DFT results

tetragonal AgGa<sub>3</sub>As<sub>2</sub>Se<sub>2</sub> in P-4m2, -1.2% biaxial strain parallel to (110) by PET-MAD-S 1.6+D3(BJ) (machine-learned potential) (remark: without LO-TO splitting) -> maximum zone-center phonon frequency (no LO-TO splitting) 277 cm^-1
triclinic Ba<sub>6</sub>Mg<sub>11</sub>F<sub>34</sub> in P-1 by r²SCAN (remark: without LO-TO splitting) -> maximum zone-center phonon frequency (no LO-TO splitting) 550 cm^-1
tetragonal Nb<sub>4</sub>Ir in I4/m by vdW-DF-cx (remark: without LO-TO splitting) -> maximum zone-center phonon frequency (no LO-TO splitting) 268 cm^-1
tetragonal Nb<sub>5</sub>In in P4/mmm, +1.2% biaxial strain parallel to (001) by HSE (remark: without LO-TO splitting) -> maximum zone-center phonon frequency (no LO-TO splitting) 226 cm^-1
trigonal PbCdSnS<sub>3</sub> in P3m1, +1.5% (0001) biaxial strain, out-of-plane dimension fixed by HISS (remark: without LO-TO splitting) -> maximum zone-center phonon frequency (no LO-TO splitting) 251 cm^-1
rhombohedral WV<sub>2</sub>S<sub>6</sub> in R-3 by rVV10 (remark: without LO-TO splitting) -> maximum zone-center phonon frequency (no LO-TO splitting) 410 cm^-1
cubic KYbBr<sub>3</sub> in Pm-3m by GGA-PBEsol (remark: without LO-TO splitting) -> maximum zone-center phonon frequency (no LO-TO splitting) 174 cm^-1
trigonal CaMgCu<sub>2</sub>As<sub>2</sub> in P-3m1 by MACE-MPA-0 (machine-learned potential) (remark: without LO-TO splitting) -> maximum zone-center phonon frequency (no LO-TO splitting) 219 cm^-1
rhombohedral GaAl<sub>2</sub>B<sub>2</sub>P<sub>5</sub> in R3m by PET-MAD-S 1.6 (machine-learned potential) (remark: without LO-TO splitting) -> maximum zone-center phonon frequency (no LO-TO splitting) 753 cm^-1
CoCu7 in P2/m by EAM (force field) (remark: without LO-TO splitting) -> maximum zone-center phonon frequency (no LO-TO splitting) 286 cm^-1
Zr6InGa2N3 in C2/m, on the lattice of Zr6AlGa2N3 by MACE-MPA-0 (machine-learned potential) (remark: without LO-TO splitting) -> maximum zone-center phonon frequency (no LO-TO splitting) 426 cm^-1
WPt5 in P-62m, +3% uniaxial strain along [1-100], other dimensions held by r²SCAN (remark: without LO-TO splitting) -> maximum zone-center phonon frequency (no LO-TO splitting) 173 cm^-1
rhombohedral Zr<sub>2</sub>Au<sub>2</sub>C in R-3m by GGA-PBEsol (remark: without LO-TO splitting) -> maximum zone-center phonon frequency (no LO-TO splitting) 583 cm^-1
trigonal MgCd<sub>2</sub>Se<sub>3</sub> in P3m1 by GGA-PBEsol (remark: without LO-TO splitting) -> maximum zone-center phonon frequency (no LO-TO splitting) 308 cm^-1
Zr3TaNi2 in Fmm2 by GGA-PBEsol (remark: without LO-TO splitting) -> maximum zone-center phonon frequency (no LO-TO splitting) 261 cm^-1
monoclinic Sc<sub>4</sub>BiTe<sub>4</sub> in C2/m by PET-MAD-S 1.6 (machine-learned potential) (remark: without LO-TO splitting) -> maximum zone-center phonon frequency (no LO-TO splitting) 213 cm^-1
Cu2ZnGeS3Te in Cm by SevenNet-l3i5+D3(BJ) (machine-learned potential) (remark: without LO-TO splitting) -> maximum zone-center phonon frequency (no LO-TO splitting) 338 cm^-1
Nb2CSi in P63/mmc by HSE12 (remark: without LO-TO splitting) -> maximum zone-center phonon frequency (no LO-TO splitting) 640 cm^-1
tetragonal Cs<sub>3</sub>ZnH<sub>5</sub> in I4/mcm by r²SCAN (remark: without LO-TO splitting) -> maximum zone-center phonon frequency (no LO-TO splitting) 1507 cm^-1
rhombohedral LiFeHfSnO<sub>6</sub> in R3 by PET-OMat-S (machine-learned potential) (remark: not the ground state; without LO-TO splitting) -> maximum zone-center phonon frequency (no LO-TO splitting) 637 cm^-1
tetragonal HfZrTi<sub>2</sub>As<sub>2</sub> in I4mm, at 10 gigapascals by MACE-MPA-0 (machine-learned potential) (remark: without LO-TO splitting) -> maximum zone-center phonon frequency (no LO-TO splitting) 343 cm^-1
trigonal SnPbSi in P3m1, using the SnGeSi cell parameters by GGA-PBEsol (remark: without LO-TO splitting) -> maximum zone-center phonon frequency (no LO-TO splitting) 513 cm^-1
orthorhombic KNbO<sub>3</sub>, -1.6% biaxial strain parallel to (010) by r²SCAN+D3(BJ)-ATM (remark: without LO-TO splitting) -> maximum zone-center phonon frequency (no LO-TO splitting) 598 cm^-1; vs expt.: unstrained KNbO3 (orthorhombic perovskite, Amm2): highest zone-centre phonon 600 cm⁻¹ (ceramic, 300 K, Raman)
cubic Mn<sub>3</sub>ZnC in Pm-3m, -1.2% biaxial strain parallel to (110) by HSE (remark: without LO-TO splitting) -> maximum zone-center phonon frequency (no LO-TO splitting) 661 cm^-1
tetragonal FeCoSi<sub>2</sub> in P4/mmm by GGA-PBEsol (remark: without LO-TO splitting) -> maximum zone-center phonon frequency (no LO-TO splitting) 378 cm^-1
hexagonal BN in P-6m2 by r²SCAN+rVV10 (remark: without LO-TO splitting) -> maximum zone-center phonon frequency (no LO-TO splitting) 1375 cm^-1; vs expt.: BN (hexagonal, P63/mmc): highest zone-centre phonon 1370 cm⁻¹ (Lorentz oscillator parameters from literature infrared data)
PtAg2Cu3 in R3m by GGA-PBEsol (remark: without LO-TO splitting) -> maximum zone-center phonon frequency (no LO-TO splitting) 248 cm^-1
orthorhombic Rb<sub>2</sub>Cu<sub>2</sub>HfS<sub>4</sub> in C222, -1.5% uniaxial strain parallel to [001] by PET-MAD-S 1.6 (machine-learned potential) (remark: without LO-TO splitting) -> maximum zone-center phonon frequency (no LO-TO splitting) 387 cm^-1
monoclinic C<sub>6</sub>H<sub>8</sub>O<sub>2</sub> in C2/c, at 8 gigapascals by rVV10 (remark: without LO-TO splitting) -> maximum zone-center phonon frequency (no LO-TO splitting) 3203 cm^-1
hexagonal Ba<sub>3</sub>SiO in P6<sub>3</sub>/m by HSEsol (remark: without LO-TO splitting) -> maximum zone-center phonon frequency (no LO-TO splitting) 379 cm^-1
alpha-K<sub>2</sub>Te<sub>2</sub> by r²SCAN+rVV10 (remark: without LO-TO splitting) -> maximum zone-center phonon frequency (no LO-TO splitting) 176 cm^-1
NbV2 in Fd-3m by GGA-PBEsol (remark: without LO-TO splitting) -> maximum zone-center phonon frequency (no LO-TO splitting) 360 cm^-1